Computed values

Q: What does hybrid DFT (HSE06) give for Nd7VO4Se8 [Pbam] (remark: 4f levels left out)?
A: The calculated band gap is 2.29 eV.

Q: What does DFT (r2SCAN) give for Hf8C4ON3 [R-3m]?
A: The electric field gradient (EFG) Vzz at oxygen nuclei is -0.70 ×10²¹ V/m², the electric field gradient asymmetry η at the oxygen nucleus is 0.00, the O quadrupolar coupling constant CQ (absolute value) is 0.431 MHz, the highest pure quadrupole resonance frequency of oxygen is 0.129 MHz, the electric field gradient (EFG) Vzz at nitrogen nuclei is -0.62 ×10²¹ V/m² and the electric field gradient asymmetry η at the nitrogen nucleus is 0.68.

Task: estimate the DFT-LDA result for Zr4Ir4FeCoNi2Al4 [I-42m].
Answer: DOS within ~0.4 eV of EF 0.583 states/eV per atom, spin polarisation in the vicinity of the Fermi level 8.96 % and largest local spin magnetic moment μ_spin 0.642 Bohr magnetons

Task: estimate the DFT (r2SCAN) result for PdSO4 (palladium(II) sulfate) [C2/c] (T = 600 K).
Answer: median velocity of phonons carrying heat along the best-conducting direction 2.4 km s⁻¹ and median phonon lifetime (heat-carrying modes, κ_max direction) 8.8 ps

Task: estimate the DFT-LDA result for In5Ga2AlN8 [P3m1] (remark: doubtful: it includes the strain energy of another functional's geometry).
Answer: formation energy -0.62 eV/atom

Task: estimate the DFT (r2SCAN) result for Ga6AlP3Sb4 [R3m].
Answer: formation energy -0.28 eV/atom

Task: estimate the DFT (r2SCAN) result for K2Np(BO3)2 [R-3m].
Answer: dNN(B–O) 1.38 angstrom, dNN(Np–O) 2.24 angstrom and dNN(K–O) 2.88 angstrom

Task: estimate the DFT (r2SCAN) result for the (11-21) surface of LaPdTl [P-62m] (ending in half a plane of PdTl over La).
Answer: work function 3.39 eV

Task: estimate the DFT (r2SCAN) result for KCuHfS3 [Cmcm].
Answer: energy relative to competing phases -74 meV/atom

Task: estimate the PET-MAD-S 1.6 (machine-learned potential) result for Sr2MgSb2 [Cmc2_1] (-1.6% uniaxial strain parallel to [001]).
Answer: frequency of the lowest Γ-point optical mode (negative values denote imaginary frequencies) 61.54 1/cm

Task: estimate the DFT (r2SCAN) result for LuAgSn [P-62m].
Answer: lutetium 5d density of states at the Fermi energy per eV per lutetium atom 0.26, lutetium 4f density of states at the Fermi energy per eV per lutetium atom 0.00, silver 4d density of states at the Fermi energy per eV per silver atom 0.017, tin 5s density of states at the Fermi energy per eV per tin atom 0.003 and tin 5p density of states at the Fermi energy per eV per tin atom 0.085

Q: What does AM05 give for Li2MgSiS4 [I-4]?
A: The calculated direct gap Eg,dir is 3.669 eV.

Q: What does r²SCAN shifted to the HSE06 gap + SOC give for Bi2B8O15 [P21]?
A: The photon energy hν at the 1 per micron onset of direct absorption is 5.39 eV, the calculated excess of the optical onset over the energy gap is 0.18 eV, the photon energy hν at the 10 per micron onset of direct absorption is 5.50 eV, the α at 589 nm (direct transitions only) is 0.00 per μm and the theoretical maximum power conversion efficiency of a 0.5 μm thick solar cell from direct absorption is 0.0 %.

Task: estimate the DFT (r2SCAN) result for Ca2SrCuO4 [Cmmm] (on the lattice of Ca2CdCuO4).
Answer: mean nearest-neighbour distance 2.080 angstrom and avg. NN distance at the Sr site (4 neighbors) 2.155 angstrom

Task: estimate the DFT (r2SCAN) result for Hg3IrO6 [R-3c].
Answer: density ρ 9.50 g/cc, energy relative to competing phases 89 meV/atom and crystal binding energy relative to isolated atoms 3.02 eV/atom

Task: estimate the r²SCAN+rVV10 result for Ba5Ga2As6 [Pbam].
Answer: occupied As 4s band center relative to the Fermi level -10.16 eV, n(As 4p) per atom summed over filled states 4.3 and occupied As 4p band center relative to the Fermi level -2.00 eV

Task: estimate the DFT (PBEsol) result for CrVF6 [R-3].
Answer: density ρ 3.784 g/cc, mean nearest-neighbour distance 1.918 angstrom, a-axis lattice constant 4.966 angstrom, lattice parameter c 13.37 angstrom and avg. NN distance at the V site (6 neighbors) 1.922 angstrom

Q: What does MS2 give for L10 iron platinum [P4/mmm]?
A: The formation energy is -0.27 eV/atom.
In experiments on it, the formation enthalpy is -45.9 kJ/mol, or -0.238 eV per atom.

Task: estimate the HSE06 + SOC result for electrons in Li2BaSi [Pmmn].
Answer: peak thermoelectric power factor per relaxation time at room temperature 2.6 ×10¹⁰ W/(m K² s), peak thermoelectric power factor per relaxation time at 600 K 7.7 ×10¹⁰ W/(m K² s) and peak thermoelectric power factor per relaxation time at 900 K 16 ×10¹⁰ W/(m K² s)

Q: What does DFT (r2SCAN) give for layered perovskite Li2La2Ti3O10?
A: The Fröhlich α (holes) is 5.87 and the effective LO phonon energy ħω_LO is 72 meV.

Q: What does r²SCAN+rVV10 give for SrAg2SiSe3S [P1]?
A: The average vibrational frequency of the silver atoms is 75 1/cm, the average vibrational frequency of the strontium atoms is 87 1/cm, the average vibrational frequency of the silicon atoms is 371 1/cm, the average vibrational frequency of the selenium atoms is 141 1/cm and the average vibrational frequency of the sulfur atoms is 232 1/cm.

Task: estimate the DFT (r2SCAN) result for BaLaIn [P4/nmm].
Answer: interband part of Im ε(ω) at a photon energy of 0.5 eV 25, interband part of Im ε(ω) at a photon energy of 0.75 eV 24, interband part of Im ε(ω) at a photon energy of 1 eV 28, interband part of Im ε(ω) at a photon energy of 1.25 eV 26, interband part of Im ε(ω) at a photon energy of 1.5 eV 20 and interband part of Im ε(ω) at a photon energy of 2 eV 15

Q: What does r²SCAN+rVV10 give for amorphous Ti75Bi25 oxide (remark: a learned potential made the glass)?
A: The optical dielectric constant is 5.61 and the static dielectric constant ε0 is 40.3.

Q: What does DFT (r2SCAN) give for Cu17Mg7O24 [Pmm2]?
A: The E above hull is 45 meV/atom, the crystal binding energy relative to isolated atoms is 4.42 eV/atom and the density ρ is 5.67 g/cc.

Q: What does DFT (r2SCAN) give for FrIn(SO4)2 [C2/m]?
A: The electron effective mass along the b axis is 0.46 m_0, the effective electron mass at 21° to the a direction is 0.77 m_0 and the electron effective mass along a direction 19° from [101] is 0.95 m_0.

Task: estimate the HSE06 + SOC result for CuPtPS2 [Cmc2_1].
Answer: intrinsic σ/τ along the a axis at 600 K 0.0086 ×10¹⁸ per Ω m s, intrinsic σ/τ along the a axis at 900 K 0.18 ×10¹⁸ per Ω m s, σbb/τ at zero doping and T = 600 K 0.0038 ×10¹⁸ per Ω m s, σbb/τ at zero doping and T = 900 K 0.076 ×10¹⁸ per Ω m s, undoped electrical conductivity over relaxation time along the c axis at 600 K 0.0039 ×10¹⁸ per Ω m s and undoped electrical conductivity over relaxation time along the c axis at 900 K 0.075 ×10¹⁸ per Ω m s

Task: estimate the r²SCAN+rVV10 result for Zn3TeSe2(010) [Cc] (terminated by ZnTeSe over Zn, from the bulk band edges).
Answer: surface EA 3.97 eV

Q: What does r²SCAN+rVV10 give for a film of CaF2(110) on La2Zr2O7(110)?
A: The work of separation per unit area is 1.10 J m⁻², the minimum interfacial distance is 2.25 angstrom and the interface dipole potential is -0.26 eV.

Task: estimate the vdW-DF-cx result for CoPt2Ni8 [C2/m].
Answer: net magnetic moment μ 0.66 Bohr magnetons per atom

Q: What does r²SCAN+rVV10 shifted to the HSE06 gap give for Rb3SmP2S8 [P21]?
A: The n∞ is 2.09, the clamped-ion dielectric permittivity ε(∞) is 4.36, the index of refraction n for 589 nm light is 2.16, the birefringence Δn at long wavelengths is 0.061, the birefringence at a wavelength of 589 nm is 0.075 and the Abbe number (νd) is 20.

Q: What does DFT (r2SCAN) give for TaPtCu [Ama2]?
A: The density ρ is 16.37 g/cc, the energy relative to competing phases is 42 meV/atom, the crystal binding energy relative to isolated atoms is 6.27 eV/atom and the N(EF) is 0.35 per eV per atom.

Q: What does DFT (r2SCAN) give for Cu6TaNbSe8 [F-43m] (at 300 K)?
A: The phonon frequency at which cumulative κ_lat reaches 50% of the total is 26 1/cm and the phonon frequency at which cumulative κ_lat reaches 90% of the total is 56 1/cm.